First-principles data

Formula; Space group; observed; Method; Remark; Bulk modulus K [GPa]
Sc8Ag2In; C2/m; -; r2SCAN meta-GGA; -; 65
Ag₂ZnMnO₄; P2/c, monoclinic; -; r²SCAN+U; -; 145
MgAg4Al2; R-3m; -; r2SCAN meta-GGA; -; 76
La₂Pt₆Ga; C2/m, monoclinic; -; r2SCAN meta-GGA; -; 154
PdTeO3; C2/m; -; r²SCAN+rVV10; -; 58
BaSrPb2Se4; P2/m; -; PET-MAD-S 1.6 (machine-learned potential); -; 45
Hf3Mo2Zn; Cmmm; -; r2SCAN meta-GGA; -; 145
Dy₃Rh₃Ga₈; Immm, orthorhombic; -; r2SCAN meta-GGA; -; 107
BaMgSbF; P4/nmm; -; r2SCAN meta-GGA; -; 42
B1 NbC; -; bulk modulus = 300 GPa (room-temperature experiment of Brown et al. 1966); r²SCAN+rVV10; -; 317
Pb₂₃CrSn₈Te₃₂; Cm, monoclinic; -; r²SCAN+rVV10; -; 39
V6MoRu5; Cmmm; -; r2SCAN meta-GGA; -; 251
Hf₂Mn₄Zn₃C₃; Cmcm, orthorhombic; -; DFT (PBEsol); -; 191
Ba₅In; P4/mmm, tetragonal; -; DFT (PBEsol); -; 10
Fr₃HI₂; P-3m1, trigonal; -; r2SCAN meta-GGA; -; 8
YCoIn₂; Cmcm, orthorhombic; -; r2SCAN meta-GGA; -; 76
NiAs-type BaO; P63/mmc; BaO (Fm-3m): bulk modulus = 68.5 GPa; r2SCAN meta-GGA; -; 75
Mg₂ZnN₂; C2/m, monoclinic; -; MACE-MPA-0 (machine-learned potential); doubtful: it relaxed to a cell whose proportions differ from the given one's by over 8%; 83
YAu₂Ge₂; I4/mmm, tetragonal; -; DFT (PBEsol); -; 109
MoNi8; I4/mmm; -; DFT (PBEsol); -; 244
Ni2GaSn; Pmn21; -; r²SCAN+rVV10; -; 140
CoOs; Pmma, orthorhombic; -; r2SCAN meta-GGA; -; 299
MgZrIn; P63/mmc; -; r2SCAN meta-GGA; -; 82
Ti₄NbN₄; I4/m, tetragonal; -; r2SCAN meta-GGA; -; 264